U2Pt (Pnma) was studied in r²SCAN, where its crystal density equals 17.52 g/cm^3, its ΔE vs. competing phases equals 110 meV atom⁻¹, its atomisation energy per atom equals 5.99 eV per atom and its DOS(E_F) equals 0.96 per eV per atom.

NaInO₂ (sodium indate) (R-3m) was studied in GGA-PBEsol, where its calculated VBM–CBM gap equals 2.02 eV. As measured, it has a band gap of 3.9 eV (rhombohedral delafossite, powder, diffuse reflectance spectroscopy).

Within PET-OMat-S (machine-learned potential), half-Heusler TiNiGe (F-43m) is found to have a lowest zone-center optical phonon frequency (negative if imaginary) of 235.1 cm⁻¹, an average κ_L at 300 K of 19.40 W/(m K) and a directionally averaged lattice thermal conductivity at 300 K without isotope scattering of 21.45 W/(m K).

2H-barium nickelate was studied in r2SCAN+U, where its calculated VBM–CBM gap equals 1.95 eV.

Within r2SCAN+rVV10, LiTl₃Br₆ (P-3m1) is found to have a V/N of 30.6 A^3/atom.

antiperovskite Ca₃NGe was studied in DFT-LDA, where its DOS within ~0.2 eV of E_F equals 0.755 states/eV per atom.

Within vdW-DF3-opt2, PClO3 (P21) is found to have a net magnetic moment μ of 0.00 μB per atom.

K₂CoO₃ (P-1) was studied in r2SCAN+U, where its net magnetic moment μ equals 0.00 μB per atom.

monoclinic sodium nickel oxide was studied in r2SCAN+rVV10, where its crystal density equals 4.89 g/cm^3, its ΔE vs. competing phases equals -37 meV atom⁻¹ and its atomisation energy per atom equals 4.38 eV per atom. In the lab, it shows a density of 4.72 g/cm³ (monoclinic low-temperature form).

Within GGA-PBEsol, Ca₃Cd₂In (P4/mmm) is found to have a ρ(300 K) for 8 nm × 8 nm wire of 23.0 μΩ·cm.

Within r2SCAN+rVV10, Pb₅Bi₂O₄F₈ (I4/mmm) is found to have a net magnetic moment μ of 0.00 μB per atom.

SnGeTe₂ (R3m) was studied in r2SCAN+rVV10, where its crystal density equals 6.29 g/cm^3.

Within GGA-PBE, NaB₆ (Pm-3m) is found to have a formation energy from the elements of -0.02 eV per atom.

UOCl₃ (Cmcm) was studied in r2SCAN+rVV10, where its V/N equals 25.2 A^3/atom.

tetragonal double perovskite strontium zinc tungstate was studied in r²SCAN, where its V/N equals 12.5 A^3/atom. Measurements on Sr2ZnWO6 (Fm-3m) find a volume of 12.59 Å³/atom (diffraction).

MgZnSe₂ (R3m) (-1.5% uniaxial strain along [0001]) was studied in GGA-PBEsol (remark: without LO-TO splitting), where its highest phonon wavenumber at q = 0 (without LO–TO splitting) equals 298 cm⁻¹.

Be (beryllium) (P6₃/mmc) (at 10 GPa) was studied in GGA-PBEsol, where its lattice constant a equals 2.198 Å, its lattice parameter c equals 3.486 Å, its crystal density equals 2.053 g/cm^3, its average nearest-neighbor distance equals 2.156 Å, its shortest Be–neighbor distance in the first coordination shell equals 2.156 Å and its longest center-to-vertex distance in the Be coordination polyhedron equals 2.198 Å. In experiments on Be (hcp, P63/mmc) at ambient pressure, a = 2.285, c = 3.581 Å (291 K). In experiments on Be (α, P63/mmc) at ambient pressure, the density is 1.85 g/cm³.

LuBiSe3 (C2/m) was studied in r2SCAN+rVV10, where its net magnetic moment μ equals 0.00 μB per atom.

Within r²SCAN, NiGe₂ (nickel digermanide) (Cmce) is found to have a crystal density of 7.62 g/cm^3, a ΔE vs. competing phases of 89 meV atom⁻¹, an atomisation energy per atom of 4.22 eV per atom and a DOS(E_F) of 0.37 per eV per atom.

Y4BCF (R-3m) was studied in GGA-PBEsol, where its calculated VBM–CBM gap equals 0.00 eV.

Within PBE+D3(BJ), a sheet of NbSeTe (P63mc) (3 layers) is found to have a cleaving energy of 0.64 J m-2.

Within B3LYP, Ruddlesden-Popper Sr2SnO4 (I4/mmm) is found to have a formation energy from the elements of -2.52 eV per atom.

CdIn₂Se₄ (cadmium indium selenide) (R-3m) was studied in HSE06+D3, where its net magnetic moment μ equals 0.00 μB per atom.

Within HSE, NiReO4 (P21/c) is found to have a Heyd–Scuseria–Ernzerhof (HSE06) energy gap E_g of 0.00 eV.